First-principles data

Compound; Symmetry; System; Theory; Remark; Result; experiment
Ba2ZnAs2; Ibam; -; r²SCAN and r²SCAN+rVV10; -; low-frequency dielectric constant 20; -
HgZnS2; P-4m2; electron trapped by its own lattice distortion; DFT-r2SCAN; no self-trapped carrier was found; self-trapping energy 0.00 eV; -
SrLaZnRuO6; P2_1; -; DFT-r2SCAN; -; calculated band gap 1.4 eV; -
HoRhZn; Pnma; -; DFT-r2SCAN; -; "reflectance dip wavelength 430 nm; minimum reflectance of the dip 54 %"; -
C14H16N6NiO4S2; P-1; -; r²SCAN+rVV10 shifted to the HSE06 gap; -; "refractive index at 589 nm in a direction 20° from the b axis 1.70; principal refractive index at 589 nm (axis inclined 35° to c) 1.82; principal refractive index at 589 nm (18° from a) 1.93"; -
beta-BeI2; -; -; AM05; it relaxed far from the starting structure; volume per atom 39 Å³ per atom; volume = 33.01 Å³/atom (diffraction)
CdSbO2Cl; P2_1/m; -; DFT-r2SCAN; -; "⟨V_Bader⟩(Cd) 15.3 Å^3; ⟨V_Bader⟩(Sb) 20.8 Å^3; ⟨V_Bader⟩(O) 13.5 Å^3; ⟨V_Bader⟩(Cl) 27.6 Å^3"; -
Ag2NiGeS4; I-4; -; PET-OMat-S (machine-learned potential); -; "Voigt–Reuss–Hill shear modulus 14.32 GPa; Hill-averaged Young's modulus 39.81 GPa; elastic tensor component C11 73.07 GPa; elastic tensor component C12 56.86 GPa; elastic tensor component C13 53.41 GPa; elastic tensor component C33 68.26 GPa"; -
Sc2ZnAl3; Pmm2; -; MACE-MPA-0 (machine-learned potential); -; E_f -0.5 eV/atom; -
KTlS; P3m1; -; DFT-PBEsol; -; "hole eff. mass (directional harmonic avg.) 1.049 m0; Voigt–Reuss–Hill shear modulus 8.57 GPa; Hill-averaged Young's modulus 22.18 GPa; elastic tensor component C11 31.05 GPa; elastic tensor component C12 10.52 GPa"; -
NbF2Cl2; P2/c; P = 4.5 GPa; vdW-DF2; -; volume per atom 18 Å³ per atom; -
NbPt6Zn; P4/mmm; -; DFT-r2SCAN; -; "ε1 at 633 nm 11; dielectric loss factor ε″ at 633 nm wavelength 32"; -
NiRhS4; P2_1/c; -; DFT-HSE06; -; calculated smallest direct gap 0.45 eV; -
Y2GeAt2; R-3m; -; r²SCAN+rVV10 shifted to the HSE06 gap; -; "long-wavelength index of refraction 3.28; optical dielectric constant 10.8; refractive index n (λ = 589 nm) 2.75; optical anisotropy Δn in the long-wavelength limit 0.588; refractive-index anisotropy at 589 nm 0.804; direct absorption edge (α = 1 μm⁻¹) 1.05 eV"; -
CdSnTe2; P3m1; -; r²SCAN+rVV10; -; calculated smallest direct gap 1.20 eV; -
KCuZrTe2Se; Cmcm; -; r²SCAN+rVV10; -; "L* (CIELAB colour) 69; redness (a*) -1; CIELAB b* 11; CIELAB chroma 11"; -
Cs2RbTl3Cl6; C2/m; -; DFT-HSE06; -; calculated band gap 4.4 eV; -
AgIr2S4; Fd-3m; -; DFT-r2SCAN; -; DOS at the Fermi level 0.75 per eV per atom; -
LaPd2In2; P2_1/m; -; DFT-r2SCAN; -; "plasma frequency 3.73 eV; rms electron group velocity at EF 4.90 ×10⁵ m/s; resistivity–mean free path product (ρλ) 18.3 ×10⁻¹⁶ Ω m²; lowest Drude plasma frequency 2.80 eV; largest intraband plasma frequency 4.44 eV; best-axis ρλ 13.0 ×10⁻¹⁶ Ω m²"; -
Ag2BeSnS4; I-4; Sr on Ag's site, site 2a at 0 0 0; r²SCAN with HSE06 band edges; further charges may be stable; "(+1/-1) transition level above the valence band 1.81 eV; (+1/-1) transition level below the conduction band 0.27 eV"; -
Cmce BaSiN2(010) on Fd-3m Si(100), fit 2; -; -; r²SCAN+rVV10; -; "ideal work of separation 0.517 J/m2; minimum atom–atom distance between film and substrate 3.35 Å; dipole-induced potential shift at the interface -2.95 eV"; -
wurtzite-stannite Cu2CdGeS4; Pmn21; +0.8% uniaxial strain along [001]; PET-OMAD-S (machine-learned potential); -; volume per atom 19 Å³ per atom; unstrained Cu2CdGeS4 (Pmn21): volume = 19.85 Å³/atom (diffraction)
Tl4HgI6; P4/mnc; -; r²SCAN+rVV10 shifted to the HSE06 gap; -; "real part of the refractive index at 589 nm with the electric field perpendicular to c 2.75; refractive index nc at 589 nm 2.93"; -
Cu2ZnO4; I4_1/amd; -; DFT-r2SCAN; -; "⟨V_Bader⟩(Cu) 8.6 Å^3; ⟨V_Bader⟩(Zn) 10.7 Å^3; ⟨V_Bader⟩(O) 12.1 Å^3"; -